First-principles data

| formula | symmetry | system | functional | remark | result | observed |
|---|---|---|---|---|---|---|
| HfGeO4 | Cmmm | - | r²SCAN | - | harmonic mean of the directional hole effective masses 1.659 m₀; median photon energy of the optical transitions 10.10 eV | - |
| YBiO3 | R3c | F on O's site | r²SCAN with HSE06 band edges | further charges may be stable | E(+1/0) - E_VBM 3.19 eV; donor ionization energy (+1/0) 1.11 eV | - |
| SiSbH | P3m1 | - | PBEsol+D3(BJ) | doubtful: it relaxed to a cell whose proportions differ from the given one's by over 8% | harmonic mean of the directional hole effective masses 1.278 m₀ | - |
| Ag2SiO3 | P212121 | Cl substituting for O, crystallographic site 4a located at 0.1, 0.94, 0.96 | HSE | - | E(+1/0) - E_VBM 1.93 eV; donor ionization energy (+1/0) 0.09 eV | - |
| junction between bismuth scandate and barium zirconate on a (001) LaInO3 substrate | - | - | a dielectric-dependent hybrid + SOC | - | VBM of BiScO3 relative to BaZrO3 0.821 eV; calculated bandgap of BiScO3 3.423 eV; calculated bandgap of BaZrO3 5.265 eV | - |
| delta-CsPbI3 | Pnma | - | r²SCAN+rVV10 | - | average phonon frequency of the Cs atoms 51 1/cm; average phonon frequency of the Pb atoms 59 1/cm; average phonon frequency of the I atoms 64 1/cm | - |
| Ag2BeSnSe4 | I-4 | Cr on Sn's site, in the growth that favours it most | r²SCAN+rVV10 with HSE06 band edges | - | energy of defect formation with the Fermi level at the gap centre 1.28 eV | - |
| RbLi2Br2Cl | Cmcm | - | r²SCAN+rVV10 | - | me* 0.41 m₀ | - |
| ordered In0.5Ga0.5S | R3m | - | r²SCAN+D4 | - | average volume per atom 24.0 Å³ per atom | - |
| intermetallic La2InBi | Cmcm | - | r²SCAN+rVV10 | - | Fermi-level DOS projected onto La 5d orbitals (per eV per La atom) 0.62; Fermi-level DOS projected onto La 4f orbitals (per eV per La atom) 0.037; Fermi-level DOS projected onto In 5s orbitals (per eV per In atom) 0.004; Fermi-level DOS projected onto In 5p orbitals (per eV per In atom) 0.23; Fermi-level DOS projected onto Bi 6s orbitals (per eV per Bi atom) 0.001; Fermi-level DOS projected onto Bi 6p orbitals (per eV per Bi atom) 0.053 | - |
| CaSn2O3 (calcium tin oxide) | Pnma | (010)-oriented surface, top layer Sn, then O, from the bulk band edges | HSE | - | surface IP 5.15 eV | - |
| Sr3Ag4Sb4 | Immm | (011) surface, ending in SrAg over Sb | r²SCAN+rVV10 | - | outward displacement of the outermost Ag atoms relative to the slab centre -0.54 Å; outward displacement of the outermost Sr atoms relative to the slab centre 0.03 Å | - |
| YbTi(PO4)2 | C2/m | - | r²SCAN+U | - | n(P 3p) per atom summed over filled states 1.0; mean energy of the filled phosphorus 3p states measured from the Fermi level -7.51 eV; n(O 2p) per atom summed over filled states 5.0; mean energy of the filled oxygen 2p states measured from the Fermi level -5.22 eV | - |
| La2Ir4As3P | P-4m2 | - | r²SCAN | - | nearest-neighbour bond length d(Ir–As) 2.40 Å; nearest-neighbour bond length d(Ir–P) 2.40 Å; nearest-neighbour bond length d(La–As) 3.22 Å | - |
| Co2B | I4/mcm | - | r²SCAN | - | reflectivity (450 nm) 53 %; reflectivity (550 nm) 52 %; reflectivity (633 nm) 57 %; reflectivity (650 nm) 58 % | - |
| NaSbO3 | Fd-3m | - | r²SCAN | - | me* 0.31 m₀ | - |
| intermetallic BaMg6In2 | P4/mmm | - | r²SCAN | - | electric field gradient (EFG) Vzz at barium nuclei 3.58 ×10²¹ V/m²; electric field gradient asymmetry η at the barium nucleus 0.00; size of the Ba NMR quadrupolar coupling CQ 20.4 MHz; max. NQR freq. (Ba) 10.2 MHz; electric field gradient (EFG) Vzz at indium nuclei 7.30 ×10²¹ V/m²; electric field gradient asymmetry η at the indium nucleus 0.00 | - |
| SrPd12B6 | R-3m | - | r²SCAN | - | lightness in the CIE L*a*b* color space 77; a* -1; b* 2; C*ab 3 | - |
| MgZnGeO4 | P4122 | at T = 600 K | r²SCAN | - | phononic part of the thermal conductivity for heat flow along the crystallographic a axis 7.7 W/mK; lattice thermal conductivity along the b axis 7.7 W/mK; lattice thermal conductivity κl in the c direction 8.4 W/mK | - |
| Sc3ZrN3 | Cm | - | r²SCAN | - | heat of formation -1.83 eV atom⁻¹ | - |
| La3AlS6 (lanthanum aluminum sulfide) | Cmc21 | electrons | HSE06 + SOC | - | 900 K Seebeck coefficient when doped to 1e+18 carriers per cubic centimeter -661 μV K⁻¹; 900 K Seebeck coefficient when doped to 1e+19 carriers per cubic centimeter -462 μV K⁻¹; 900 K Seebeck coefficient when doped to 1e+20 carriers per cubic centimeter -267 μV K⁻¹; 900 K Seebeck coefficient when doped to 1e+21 carriers per cubic centimeter -91 μV K⁻¹ | - |
| intermetallic Rh2VSn | I4/mmm | - | r²SCAN | - | free-carrier plasma energy without interband screening 1.65 eV; unscreened plasma energy (minimum over polarisation directions) 1.39 eV; opaque-surface solar absorptance α_sol 43 %; luminous transmittance T_lum for a 10 nm thin film 23 %; absorptive part ε2 of the interband dielectric function averaged from 800 to 2500 nm 41 | - |
| Sr2MgMoO6 (strontium magnesium molybdenum oxide) | I4/m | Mo vacancy defect, at the chemical potential limit most favorable to the defect | r²SCAN with HSE06 band edges | further charges may be stable | charge-state +4 formation energy (EF at the VB maximum) 1.50 eV; charge-state +3 formation energy (EF at the VB maximum) 2.04 eV; charge-state +2 formation energy (EF at the VB maximum) 3.10 eV; charge-state +1 formation energy (EF at the VB maximum) 5.34 eV; charge-state 0 formation energy (EF at the VB maximum) 7.57 eV; charge-state -1 formation energy (EF at the VB maximum) 9.45 eV | - |
| KAlH2 (potassium aluminum hydride) | Cmcm | - | HSE | - | calculated min. direct gap 1.77 eV; calculated Eg^SOC 1.77 eV | - |
| Hf2V2C3 (hafnium vanadium carbide) | C2/m | (001)-oriented surface, 10.0 Å thick film | HISS | doubtful: it includes the strain energy of another functional's geometry | surface energy σ 1.94 J/m² | - |
| Na2SrPbBr6 | R3 | - | optB86b-vdW | doubtful: it includes the strain energy of another functional's geometry | heat of formation -1.80 eV atom⁻¹ | - |
| ZrGa2 | Imma | no spin | r²SCAN | - | heat of formation -0.64 eV atom⁻¹ | - |
| LaNi0.5Fe0.5O3 | R-3c | random alloy | r²SCAN+U | The cell didn't keep the structure that is given, since the atoms of one kind of site moved 0.15 Å together, so its values are those of a distorted form; One of its two starts of the spins gave no result, and may have been far lower, so its energies are only upper limits | heat of formation -2.65 eV atom⁻¹ | - |
| Ag2ZnGeTe4 | I-4 | electrons | r²SCAN + SOC | The undoped crystal's own electrons and holes change the coefficient by 10 μV/K or more up to 10¹⁸ per cm³ at 600 K and up to 10¹⁹ at 900 K, and the second set's often at heavier doping and lower temperature too. Those values hang on the gap, and on giving electrons and holes the same relaxation time. r2SCAN usually makes a gap too narrow. HSE06 gives these bands a gap of 0.72 eV | 300 K Seebeck coefficient when doped to 1e+18 carriers per cubic centimeter -301 μV K⁻¹; 300 K Seebeck coefficient when doped to 1e+19 carriers per cubic centimeter -179 μV K⁻¹; 300 K Seebeck coefficient when doped to 1e+20 carriers per cubic centimeter -73 μV K⁻¹; 300 K Seebeck coefficient when doped to 1e+21 carriers per cubic centimeter -30 μV K⁻¹ | - |
| Sr2CaSnSe4 (strontium calcium tin selenide) | P2/m | holes | HSE06 + SOC | - | 900 K Seebeck coefficient when doped to 1e+18 carriers per cubic centimeter 700 μV K⁻¹; 900 K Seebeck coefficient when doped to 1e+19 carriers per cubic centimeter 502 μV K⁻¹; 900 K Seebeck coefficient when doped to 1e+20 carriers per cubic centimeter 310 μV K⁻¹; 900 K Seebeck coefficient when doped to 1e+21 carriers per cubic centimeter 144 μV K⁻¹ | - |
| amorphous Ti0.6La0.4O1.1N0.47 on GaN | - | - | r²SCAN | a learned potential made the glass | dielectric layer mass density 4.858 g cm⁻³; electronic dielectric constant of the gate insulator 5.337 | - |
| orthorhombic Cu3AsS4 | - | - | r²SCAN+rVV10 | - | average volume per atom 17.8 Å³ per atom | volume 18.46 Å³/atom (diffraction) |